Ba2ZnO3 in #15, Eu_Ba, frac. coords [0.24, 0.1, 0.93], Wyckoff symbol 8f by r2SCAN with HSE06 band edges -> (+1/0) thermodynamic transition level above the valence band edge 2.42 eV, (+1/0) thermodynamic transition level below the conduction band edge 1.99 eV
GdCo4B4 in #137 by DFT-r2SCAN -> elastic shear modulus 114 GPa, Young's modulus E 294 GPa, ν 0.29, ρ_calc 8.29 g cm⁻³, bulk modulus −V(∂P/∂V) 236 GPa, universal anisotropy index A^U 0.61
Fr2LiAmI6 in #225 by r2SCAN+rVV10 -> heat of formation -1.5 eV/atom
amorphous Sb40Ge6Te54 by r2SCAN+rVV10 (remark: a learned potential made the glass) -> ion-clamped dielectric constant 20.9, εs 44.1
B3PSb2 in #156 by PET-OMat-S+D3(BJ) (machine-learned potential) -> heat of formation 0.2 eV/atom
glassy 61.3HfO2·15.6Al2O3·23.1SiO2 by r2SCAN with HSE06's shift (remark: a learned potential made the glass) -> calculated E_Tauc 5.745 eV, index of refraction (n) for 633 nm light 1.863
ErPdSn(101) surface in #62, terminated by Er2PdSn over PdSn by DFT-r2SCAN -> surface energy γ 1.1 J/m²
Na2MnSn2S6 in C2/m by DFT-r2SCAN -> average manganese spin moment with its induced spin polarisation included 5 μ_B
Au2In2Bi in #36 by DFT-r2SCAN (remark: elastically unstable) -> ρ_calc 11.7 g cm⁻³
Sc5Mg2Cu2In in #127 by DFT-r2SCAN -> atomic volume 22 Å³ per atom
AlInAs2 (100) [zincblende (110)] deposited on rhombohedral InSe (0001) by r2SCAN+rVV10 with HSE06 band edges -> valence band lineup (film measured from the substrate) 0.46 eV, conduction band lineup (film measured from the substrate) 0.73 eV
Y2Au3GaAl4 in #115 by DFT-r2SCAN -> plasma frequency ωp 5.11 eV, Fermi-surface rms average of vF 7.49 ×10⁵ m/s, ρ·λ 15.0 ×10⁻¹⁶ Ω m², lowest free-carrier plasma energy 3.93 eV, maximum Drude plasma frequency 5.60 eV, resistivity–mean free path product along the best axis 12.6 ×10⁻¹⁶ Ω m²
BaSrMgAl in #216 by DFT-r2SCAN -> optical dielectric constant (real part, 633 nm) -4.6, imaginary permittivity ε″ at 633 nm 21
Cs2LiLuAs2 in #72 by r2SCAN+rVV10 -> energy above the convex hull 0.0 meV atom⁻¹, cohesive energy Ec 3.30 eV/atom, ρ_calc 5.15 g cm⁻³
Nb2TaMo3 in #10 by LAK -> mean density of states in a window of roughly ±0.2 eV centred on EF 0.670 states/eV per atom
CrN in #187 by MS-B86bl -> atomic volume 8 Å³ per atom; vs expt.: CrN (Fm-3m): volume 8.92 Å³/atom (diffraction)
Ta2O5 in #62 by DFT-r2SCAN -> elastic shear modulus 44 GPa, Young's modulus E 117 GPa; vs expt.: Ta2O5 (phase not stated): shear modulus 58 GPa (effective C44 of textured sputtered film, surface acoustic waves), Young's modulus 116 GPa (film, ion-beam sputtered, 150 nm on fused silica, nanoindentation continuous stiffness)
CrSbTe3 in Pnma by r2SCAN+rVV10 -> elastic shear modulus 19.1 GPa, Young's modulus E 48.1 GPa, ν 0.26, ρ_calc 6.32 g cm⁻³, bulk modulus −V(∂P/∂V) 32.5 GPa, universal anisotropy index A^U 0.80
AlC6As in P63mc by DFT-r2SCAN -> atomic volume 17 Å³ per atom
Li3PaNp2Te6 in #12 by r2SCAN+rVV10 -> average volume of lithium atoms by Bader partitioning 4.3 Å3, average volume of protactinium atoms by Bader partitioning 24.0 Å3, average volume of neptunium atoms by Bader partitioning 23.8 Å3, average volume of tellurium atoms by Bader partitioning 44.9 Å3
HfZrTi2As2 in #107, V_Hf⁰, 30-site supercell by DFT-r2SCAN -> mean density of states in a window of roughly ±0.4 eV centred on EF 0.644 states/eV per atom
Sr2IrPdN in #123 by DFT-r2SCAN -> Ir–N nearest-neighbor distance 1.86 angstrom, Sr–N nearest-neighbor distance 2.70 angstrom, Sr–Pd nearest-neighbor distance 3.28 angstrom
Au3AgZn4 in R-3m, at 5 GPa by DFT-r2SCAN -> lowest optical phonon frequency at Γ (imaginary shown as negative) 48.57 1/cm
HfAuAg in #107 by DFT-r2SCAN -> second-order elastic constant C44 62.39 GPa
La2BiH2I in #164 by DFT-HSE06 -> calculated electronic band gap 1.6 eV
Y3O3S in #148 by DFT-r2SCAN -> ratio of bulk modulus to shear modulus 1.85, longitudinal sound velocity 6.40 km/s, transverse sound velocity 3.59 km/s, average acoustic velocity 3.99 km/s, Debye temp. 460 K, theoretical minimum κL 1.1 W/(m K)
YMgAl in #74 by DFT-r2SCAN -> Y 4d orbital occupancy per atom 2.3, occupied Y 4d band center relative to the Fermi level -1.45 eV, Al 3p orbital occupancy per atom 2.8, occupied Al 3p band center relative to the Fermi level -2.32 eV
IrSbS in #61 by r2SCAN shifted to the HSE06 gap -> long-wavelength limit of the optical refractive index n∞ 3.58, optical permittivity ε_opt 12.8, optical constant n at 589 nm 4.13, long-wavelength birefringence 0.036, birefringence Δn at 589 nm 0.102, lowest photon energy with direct absorption coefficient α_dir ≥ 1 μm⁻¹ 2.40 eV
Ag4Cu in I4/m, (100) surface, 9.5 Å film by DFT-r2SCAN -> mean nearest-neighbour distance 2.746 angstrom, distance between the top and bottom atomic planes of the slab 8.808 angstrom, min. internuclear distance 2.715 angstrom
TaRu7 in #187 by DFT-r2SCAN -> λe-ph 0.74, Σλ_ν/λ for the three lowest phonon branches (ν = 1–3) 13 %, SC transition temperature (Tc) 6.9 K, anisotropic superconducting transition temperature 7.1 K, McMillan Tc 7.2 K, Tc (Allen-Dynes) 7.4 K
La2Co2Cu in #71 by DFT-r2SCAN -> Néel transition temperature 491 K, mean-field estimate of the ordering temperature 980 K, asymptotic Curie temperature 720 K, total magnon bandwidth W_mag 842 meV, max. magnon speed 55 km/s
GaW4S8 in F-43m by DFT-r2SCAN -> Ga 4s orbital occupancy per atom 1.0, occupied Ga 4s band center relative to the Fermi level -9.09 eV, Ga 4p orbital occupancy per atom 1.7, W 5d orbital occupancy per atom 4.9, occupied W 5d band center relative to the Fermi level -3.26 eV, S 3p orbital occupancy per atom 4.4